First-principles data

Tl$_2$Ba$_2$CaCu$_2$O$_8$ in I4/mmm, tetragonal was studied in PBE0, where its Debye temp. equals 346 K. Measurements on it find a Debye temperature of 255 K (calorimetric, low-temperature limit).
PbTaSe$_2$ in P$\bar{6}$m2, hexagonal was studied in PBE0, where its Debye temp. equals 193 K. Measurements on it find a Debye temperature of 144 K (single crystal, calorimetric, low-temperature heat capacity).
Within HSEsol, rutile MnF$_2$ in P4$_2$/mnm, tetragonal is found to have a Debye temp. of 398 K. Measurements on it find a Debye temperature of 397.6 K (rutile, 298 K, from elastic constants, from Hill average sound velocities at room temperature, resonance).
Within DFT-HSE06, Eu in Im$\bar{3}$m, cubic is found to have a Debye temp. of 121 K. Experimentally, Eu (phase not stated) has a Debye temperature of 118 K (low-temperature limit (0 K)).